Simulation summary

Within HSE06, Hf2 N2 Sc1 (No. 71) (remark: doubtful: it includes the strain energy of another functional's geometry) is found to have an enthalpy of formation of -1.50 eV atom⁻¹.
ZrGe3S2Se6 (Pm) was studied in HSE06+D3(BJ), where its enthalpy of formation equals -0.52 eV atom⁻¹.
Al2 Se1 Si1 (No. 122) was studied in r2SCAN, where its enthalpy of formation equals -0.37 eV atom⁻¹.
Within r2SCAN+SOC, Hf1 Pt1 (No. 11) (remark: doubtful: it includes the strain energy of another functional's geometry) is found to have an enthalpy of formation of -1.22 eV atom⁻¹. Experiment gives Hf1 Pt1 (Cmcm) a formation enthalpy of -226 kJ/mol, or -1.171 eV/atom (experimental value quoted from Gachon et al.).
Within r2SCAN, Sr4YbF10 (I4/mmm) is found to have an enthalpy of formation of -4.19 eV atom⁻¹.
Within r2SCAN, Al6 Au3 Y2 (No. 189) is found to have an enthalpy of formation of -0.66 eV atom⁻¹.
Lu10PN (P2/m) was studied in r2SCAN, where its enthalpy of formation equals -0.52 eV atom⁻¹.
Within r2SCAN+U, Ni2PdO4 (Cmmm) is found to have an enthalpy of formation of -0.95 eV atom⁻¹.
Within r2SCAN+rVV10, Au1 Br2 Cs1 (No. 166) is found to have an enthalpy of formation of -0.96 eV atom⁻¹.
Pb6 Te7 Zn1 (No. 139) was studied in r2SCAN, where its enthalpy of formation equals -0.44 eV atom⁻¹.
LaRh2Li4 (I4/mmm) was studied in MACE-MPA-0 (machine-learned potential), where its enthalpy of formation equals -0.12 eV atom⁻¹.
Within r2SCAN, Al1 Pd8 Se2 (No. 12) is found to have an enthalpy of formation of -0.35 eV atom⁻¹.
Al1 Cd1 F6 (No. 148) was studied in RPA@r2SCAN, where its enthalpy of formation equals -2.56 eV atom⁻¹.
silver aluminum selenide (AgAlSe2) (No. 19) was studied in r2SCAN+rVV10, where its enthalpy of formation equals -0.69 eV atom⁻¹.
Within r2SCAN, B12 Li1 Y1 (No. 225) is found to have an enthalpy of formation of -0.32 eV atom⁻¹.
Within optB88-vdW, Se1 Sn1 Te1 (No. 11) (remark: doubtful: it includes the strain energy of another functional's geometry) is found to have an enthalpy of formation of -0.23 eV atom⁻¹.
Cu2 S1 Se3 Sn1 Zn1 (No. 1) was studied in HSEsol, where its enthalpy of formation equals -0.54 eV atom⁻¹.
Within PBEsol, Cu2 Mo1 Zr3 (No. 123) is found to have an enthalpy of formation of -0.10 eV atom⁻¹.
Co2PdNi2 (R-3m) was studied in LDA (remark: doubtful: it includes the strain energy of another functional's geometry), where its enthalpy of formation equals 0.10 eV atom⁻¹.
Within r2SCAN, CoIrGaAl (P4mm) is found to have an enthalpy of formation of -0.56 eV atom⁻¹.
Li6Ag4Cd2In7AsSe4S16 (I-4) was studied in r2SCAN+rVV10, where its enthalpy of formation equals -0.78 eV atom⁻¹.
LaNiCuZn (R3m) was studied in r2SCAN, where its enthalpy of formation equals -0.29 eV atom⁻¹.
zinc-blende silicon carbide was studied in PBE, where its enthalpy of formation equals -0.20 eV atom⁻¹. Experiment gives it a formation enthalpy of -65.3 kJ/mol (cubic, beta, 298.15 K).
Within r2SCAN, Ba5 Br5 Ge1 (No. 12) is found to have an enthalpy of formation of -1.91 eV atom⁻¹.